Calculated properties

r²SCAN gives rhombohedral Zn3Ga3Al (R-3, No. 148) an unscreened Drude plasma energy of 9.52 eV, an unscreened plasma energy (minimum over polarisation directions) of 8.98 eV, a lowest plasmon energy ħω_pl of 13.73 eV, a plasmonic figure of merit −ε′/ε″ at 633 nm of 2.0, a total solar absorptance of an opaque surface of 9 % and a daylight transmission at 10 nm thickness of 9 %.
r²SCAN+rVV10 predicts that rhombohedral Sr12Pb4Po3Te13 (R-3m, No. 166) has a theoretical band-gap energy of 0.99 eV.
r²SCAN+rVV10 gives amorphous (Zr0.63Si0.31Hf0.06)O2 (remark: a learned potential made the glass) a harmonic specific heat at 100 K of 0.187 kJ/(kg K), a harmonic specific heat at 150 K of 0.292 kJ/(kg K), a harmonic specific heat at 200 K of 0.374 kJ/(kg K), a harmonic specific heat at 250 K of 0.437 kJ/(kg K), a harmonic specific heat at 300 K of 0.485 kJ/(kg K) and a harmonic specific heat at 400 K of 0.550 kJ/(kg K).
r²SCAN+rVV10 with HSE06 band edges gives N incorporated on the O sublattice (NO) in rhombohedral Bi6TeO12 (R-3, No. 148) (18f lattice site located at 0.04, 0.17, 0.88) a number of unpaired electrons (q = +1) of 0.00, a number of unpaired electrons (q = 0) of 1 and a number of unpaired electrons (q = -1) of 0.00.
r²SCAN predicts that cubic La3Pd20Si6 (Fm-3m, No. 225) has an unscreened Drude plasma energy of 2.91 eV, a lowest plasmon energy ħω_pl of 21.97 eV, a plasmonic figure of merit −ε′/ε″ at 633 nm of 0.10, a total solar absorptance of an opaque surface of 46 %, a daylight transmission at 10 nm thickness of 31 % and an average interband ε₂ between 800 and 2500 nm of 33.
r²SCAN predicts that monoclinic Y6CSe5 (C2/m, No. 12) has a modulus of rigidity of 49.9 GPa, a Young's modulus (Y) of 125 GPa, a Poisson ratio of 0.25, a volumetric mass density of 5.70 g/cc, a bulk modulus of 82.4 GPa and a universal anisotropic index of 0.65.
r²SCAN predicts that cubic BaBiO3 (Pm-3m, No. 221) has an absolute reflectance anisotropy between polarizations at 633 nm of 0 points, an imaginary part of the interband dielectric function averaged over 800–2500 nm of 0.0, a ⟨σ_abs⟩/V over the 700–1350 nm band for a small sphere in H₂O of 40.8 μm² per μm³ and a ⟨σ_abs⟩/V over the 400–700 nm band for a small sphere in H₂O of 4.3 μm² per μm³.
r²SCAN+U predicts that trigonal Ba3NiTa2O9 (P-3m1, No. 164) (temp. 600 K) has an upper cut-off frequency enclosing 50% of the integrated spectral thermal conductivity κ(ω) for 100 nm grains of 85 cm^-1 and an upper cut-off frequency enclosing 90% of the integrated spectral thermal conductivity κ(ω) for 100 nm grains of 343 cm^-1.
r²SCAN gives SrRhPdGa2 (P4/nmm) an imaginary dielectric function ε_2 (interband only) at 0.5 eV of 92, an imaginary dielectric function ε_2 (interband only) at 0.75 eV of 47, an imaginary dielectric function ε_2 (interband only) at 1 eV of 37, an imaginary dielectric function ε_2 (interband only) at 1.25 eV of 26, an imaginary dielectric function ε_2 (interband only) at 1.5 eV of 20 and an imaginary dielectric function ε_2 (interband only) at 2 eV of 12.
SevenNet-0+D3(BJ) (machine-learned potential) predicts that RbBaCO3F (P-6m2) has an enthalpy of formation of -2.48 eV atom⁻¹.
r²SCAN+rVV10 gives triclinic BiXeF9 (P-1, No. 2) a V_zz at the Bi nucleus of 22.9 ×10²¹ V/m², an asymmetry parameter of the electric field gradient at Bi of 0.23, a magnitude of the Bi quadrupole coupling constant of 234 MHz, a frequency of the uppermost Bi NQR line of 38.8 MHz, a V_zz at the Xe nucleus of -259 ×10²¹ V/m² and an asymmetry parameter of the electric field gradient at Xe of 0.02.
PBEsol+U+SOC gives rhombohedral ZnIrF6 (R-3, No. 148) a magnetization M of 0.00 μB per atom.
r²SCAN gives trigonal SrMg2(PO4)2 (P-3, No. 147) a hole Fröhlich polaron binding energy of 671 meV and a Fröhlich binding energy for electrons of 173 meV.
r²SCAN gives Ba6Ni2In (Immm) a net magnetization of 0.053 T and an electron spin polarisation at ε_F of -37 %.
r²SCAN predicts that the 119Sn Mössbauer parameters of hexagonal SnVSe2 (P-6m2, No. 187) has a Sn Mössbauer isomer shift with respect to CaSnO3 or SnO2 of 3.10 mm/s, a Mössbauer quadrupole splitting of tin of -1.06 mm/s, a V_zz at the Sn nucleus of 12.8 ×10²¹ V/m² and an asymmetry parameter of the electric field gradient at Sn of 0.09.
r²SCAN predicts that TaNbVW (Pmmm) has a 5d-projected local density of states at the Fermi level per eV per tantalum atom of 0.53, a 4d-projected local density of states at the Fermi level per eV per niobium atom of 0.58, a 3d-projected local density of states at the Fermi level per eV per vanadium atom of 0.88 and a 5d-projected local density of states at the Fermi level per eV per tungsten atom of 0.44.
r²SCAN+rVV10 predicts that tetragonal ordered Sr0.8Ca0.2Te (I4/mmm, No. 139) has a F_vib including zero-point energy at 50 K of 18 meV atom⁻¹, a F_vib including zero-point energy at 100 K of 11 meV atom⁻¹, a F_vib including zero-point energy at 200 K of -18 meV atom⁻¹, a F_vib including zero-point energy at 298 K of -59 meV atom⁻¹, a F_vib including zero-point energy at 600 K of -228 meV atom⁻¹ and a F_vib including zero-point energy at 1000 K of -512 meV atom⁻¹.
r²SCAN gives tetragonal Sc5TiAu4 (P4/mmm, No. 123) an average volume per atom of 19.8 A^3/atom.
r²SCAN gives the (1 0 0) face of orthorhombic ErCoSi (Pnma, No. 62) (Er termination above Co) a WF of 2.55 eV.
r²SCAN gives orthorhombic ordered Sr0.5Ca0.5Ge2 (Immm, No. 71) an enthalpy of formation of -0.46 eV atom⁻¹.
PET-OMAD-S (machine-learned potential) gives rhombohedral In3B2P2Sb3 (R3m, No. 160) (remark: without LO-TO splitting) a highest phonon wavenumber at q = 0 (without LO–TO splitting) of 520 cm^-1.
r²SCAN predicts that NbN (I41md) has a bulk modulus of 331 GPa. In experiments on NbN (hexagonal epsilon-NbN, P63/mmc), the bulk modulus is 360 GPa (powder, synchrotron XRD in diamond-anvil cell).
HSE06 gives InP(100)/ZnSnP2(100), coincidence cell 3 (remark: not checked against measurements) a valence band step from ZnSnP2 to InP of -0.11 eV and a conduction band step from ZnSnP2 to InP of -0.45 eV.
r²SCAN+rVV10 gives GdIn7TeSe19 (P21) an enthalpy of formation of -0.53 eV atom⁻¹.